Cd substituting for Pd in PdTl2 (I4/mcm) (1 in 8) was studied in r²SCAN, where its lattice constant a equals 6.854 Å, its lattice constant c equals 5.893 Å, its mean distance from the doped site to its 10 nearest neighbours equals 3.020 Å and its change in volume per atom equals 2.370 %.
rock-salt magnesium oxide was studied in HSEsol, where its lattice constant a equals 4.174 Å. Experimentally, MgO (Fm-3m) has a = 4.2 Å (periclase, fully sintered).
Within GGA-PBEsol, USi₃ (uranium trisilicide) (Pm3̄m) is found to have a lattice constant a of 3.984 Å. When it is measured, a = 4.04 Å (Cu3Au type).
Within HSE, CsP₂RbZn₂ (P3̄m1) is found to have a lattice constant a of 7.139 Å, a lattice constant b of 4.122 Å, a lattice constant c of 11.28 Å, a density of 4.114 g/cm³, a mean distance to the nearest neighbour of 2.816 Å and a mean distance from P to its 3 nearest neighbours of 2.380 Å.
Within r²SCAN, zeta-C₃Ta₄ (R3̄m) is found to have a lattice constant a of 3.134 Å, a lattice constant c of 30.30 Å, a density of 14.68 g/cm³, a mean distance to the nearest neighbour of 2.196 Å and a mean distance from Ta to its 3 nearest neighbours of 2.196 Å. Measurements on C3Ta4 (R-3m) find a = 3.116, c = 30 Å (laitakarite type).
Iodine at the selenium position (site 1 of 4) in Se₈Sn₃Zr (P1̄) (substituted fraction x = 1/16) was studied in r2SCAN+rVV10, where its lattice constant a equals 3.828 Å, its lattice constant b equals 6.716 Å, its lattice constant c equals 13.24 Å, its mean distance from the doped site to its 3 nearest neighbours equals 3.044 Å and its change in volume per atom equals 3.200 %.
Within r²SCAN, Al₃AsInP₂Sb (Amm2) (under an applied pressure of 6 GPa) is found to have a lattice constant a of 3.978 Å, a lattice constant b of 8.059 Å, a lattice constant c of 11.31 Å, a density of 4.161 g/cm³, a mean distance to the nearest neighbour of 2.409 Å and a shortest distance from In to its first shell of neighbours of 2.478 Å.
Within HSE06+D3, orthorhombic antimony selenide (Pnma) (under uniaxial strain of -2% in the [001] direction) is found to have a lattice constant a of 12.18 Å, a lattice constant b of 3.976 Å, a lattice constant c of 11.32 Å, a density of 5.818 g/cm³, a mean distance to the nearest neighbour of 2.629 Å and a shortest distance from Sb to its first shell of neighbours of 2.585 Å. Experimentally, Sb2Se3 (Pnma) has a = 11.788, b = 3.979, c = 11.635 Å (300 K, powder XRD, on the paper's own axes). Experimentally, unstrained Sb2Se3 (orthorhombic, Pnma) has a density of 5.81 g/cm³.
Mn₇Pd₉ (I4/mmm) was studied in GGA-PBEsol (remark: not the ground state), where its lattice constant a equals 8.141 Å, its lattice constant c equals 6.941 Å, its density equals 9.691 g/cm³, its mean distance to the nearest neighbour equals 2.618 Å, its shortest distance from Pd to its first shell of neighbours equals 2.590 Å and its longest distance from Pd to its first shell of neighbours equals 3.241 Å.
A sheet of ZnI2 was studied in GGA-PBEsol, where its lattice constant a equals 3.998 Å, its mean distance to the nearest neighbour equals 2.815 Å and its height between the outermost atoms equals 3.223 Å.
L12-ordered CrPt₃ was studied in r²SCAN, where its lattice constant a equals 3.896 Å, its density equals 17.89 g/cm³, its mean distance to the nearest neighbour equals 2.755 Å, its shortest distance from Cr to its first shell of neighbours equals 2.755 Å and its longest distance from Cr to its first shell of neighbours equals 2.755 Å. In the lab, it shows a = 3.874 Å (quoted Cr-Cr distance along the cube edge).
Within r²SCAN, iron at the cobalt position in CoTa₂ (I4/mcm) (substituted fraction x = 1/8) is found to have a lattice constant a of 6.071 Å, a lattice constant c of 4.985 Å, a mean distance from the doped site to its 10 nearest neighbours of 2.573 Å and a change in volume per atom of 0.118 %.
Within GGA-PBEsol, zinc at the indium position (6-fold site) in CaIn₄Mg₆ (P6̄m2) (substituted fraction x = 1/12) is found to have a lattice constant a of 8.284 Å, a lattice constant c of 4.544 Å, a mean distance from the doped site to its 6 nearest neighbours of 2.797 Å and a change in volume per atom of -1.619 %.
Within r²SCAN, NiAs-type scandium monotelluride is found to have a lattice constant a of 4.142 Å, a lattice constant c of 6.931 Å, a density of 5.565 g/cm³, a mean distance to the nearest neighbour of 2.953 Å, a shortest distance from Te to its first shell of neighbours of 2.953 Å and a longest distance from Te to its first shell of neighbours of 2.953 Å. Experiment gives it a = 4.12, c = 6.748 Å (NiAs type, 298 K) and a density of 5.65 g/cm³ (hexagonal, 298 K).
Nb₂TaZr (Fm3̄m) was studied in r²SCAN, where its lattice constant a equals 6.726 Å, its density equals 9.996 g/cm³ and its mean distance to the nearest neighbour equals 2.913 Å.